Simulation summary

LDA predicts that K2PdBr4 (space group P4/mmm, tetragonal) has a calculated band gap of 0.96 eV. In experiments on it, the optical gap is 1.82 eV (single crystal, 8 K, optical absorption).
r2SCAN gives Ta3CAs (space group Cmcm, orthorhombic) a share of sunlight that a flat surface absorbs of 40 %, a plasmonic quality −ε1/ε2 at 633 nm of 0.08, a reflectance at 633 nm of 52 %, a transmittance of daylight through a film 10 nm thick of 27 %, a contrast of the reflectance between polarisations at 633 nm of 6 points and a ratio of the second-greatest to the greatest of the three principal plasma energies of 0.95.
r2SCAN+rVV10 gives C3H3N3Cl4 (space group C2, monoclinic) a density of 1.81 g/cm³, an energy above competing phases of 320 meV/atom and a cohesive energy of 3.86 eV/atom.
PBE gives Rb2Ti2O5 (space group C2/m, monoclinic) a calculated least direct gap of 3.41 eV.
MACE-MPA-0 (machine-learned potential) gives WGeC2 (space group P-4m2) (remark: without LO-TO splitting) a highest zone-center phonon of 578 cm⁻¹.
r2SCAN+U predicts that K2NaCrF6 (space group P4/mmm, tetragonal) has a density of 3.12 g/cm³ and an energy above competing phases of 172 meV/atom.
r2SCAN+rVV10 predicts that CsAlF4 (space group P-62m, hexagonal) has a shear modulus of 27 GPa and a Young's modulus of 67 GPa.
r2SCAN predicts that TaNi2Zn (space group Fm-3m, cubic) has a shear modulus of 57 GPa and a Young's modulus of 158 GPa.
PBEsol+DMFT at 600 K with a fixed double counting gives Co5Pt (space group P-62m, hexagonal) (double counting: fixed, kelvin: 600) a magnetic ions' share of the states at the poorer edge of the gap by DMFT, taken as 0 if there is no gap or a wide band sets it of 0.0 % and a mean lasting moment of the Co atoms by DMFT of 0.8 μB.
PBEsol predicts that antifluorite Rb2S (uniaxial ε_[001] = +2.25%, ε⊥ = 0) has an energy relative to the unstrained cell of 0.718 meV/atom and a uniaxial stress, positive in tension of 0.699 GPa.
r2SCAN+U+rVV10 predicts that Cs2NbVBr6 (space group Pmma) has a magnetic moment of 0.00 μB per atom.
PBEsol predicts that RuCuAl (space group I4mm, tetragonal) (constrained to the NiCuAl lattice) has a lowest optical phonon at the zone centre (negative if imaginary) of 227.8 cm⁻¹.
PBE predicts that Ni2Si (space group I4/mmm, tetragonal) (constrained to the Pt2Si lattice) has a density of states within about 0.2 eV of the Fermi level of 0.678 states/eV per atom, a mean Fermi velocity of 4.593 10⁵ m/s and a largest spin moment on one atom of 0.000 μB.
PBE predicts that alpha-Zr has an elastic constant C13 of 65.86 GPa, an elastic constant C33 of 165.1 GPa, an elastic constant C44 of 25.63 GPa, a Poisson's ratio (Hill average) of 0.342, a longitudinal speed of sound in a polycrystal of 4.616 km/s and a transverse speed of sound in a polycrystal of 2.262 km/s. Measurements on it find a C13 of 67 GPa (hexagonal, single crystal, 298 K), a C33 of 164.8 GPa (single crystal, ultrasonic), a C44 of 32 GPa (hcp, single crystal, 298 K), a Poisson's ratio of 0.332 (single crystal, Hill average of measured single-crystal constants), a longitudinal speed of sound of 4650 m/s (hexagonal, 298 K) and a transverse speed of sound of 2.25 km/s (polycrystal, 293 K).
LDA gives a freestanding sheet of PbSnO2 (space group P4mm, tetragonal) (1L) a cleavage energy of 0.50 J/m².
HSE06 predicts that K2TeOF4 (space group Cmcm, orthorhombic) has a calculated least direct gap of 6.58 eV.